Simulation summary

Sr2Rh3AgSb4 (#115); DFT-r2SCAN; mean atomic volume 22.9 A^3/atom
Ru9Al (#187), biaxially strained by -1% in the (11-20) plane; PET-OMat-S (machine-learned potential); mean atomic volume 13.6 A^3/atom
Nb2MoO8 (#35), biaxially strained by +3% in the (001) plane; WC; mean atomic volume 14.6 A^3/atom
FeCo4 (#166); SevenNet-l3i5 (machine-learned potential); mean atomic volume 10.7 A^3/atom
orthorhombic CuGeO3; r²SCAN+rVV10 (remark: not the ground state); mean atomic volume 11.6 A^3/atom [measured: volume 11.95 Å³/atom (diffraction)]
V5Ga4 (#139); PET-OMat-S (machine-learned potential); mean atomic volume 14.3 A^3/atom
Co4CuSe8 (#216), -1.2% axial strain in the [001] direction; DFT-r2SCAN; mean atomic volume 18.5 A^3/atom
C2H5N3O3 (#9), external pressure of 4 GPa; PET-OMAD-S+D3(BJ) (machine-learned potential); mean atomic volume 6.9 A^3/atom [measured: C2H5N3O3 (Cc) at ambient pressure: volume 8.42 Å³/atom (77 K, diffraction)]